crystal	space group	measured	functional	spin moment of Ce [μB]
tetragonal CeC2	I4/mmm, tetragonal	ordered moment = 1.74 μB (for Ce, 5 K, neutron powder diffraction)	r2SCAN0	0.96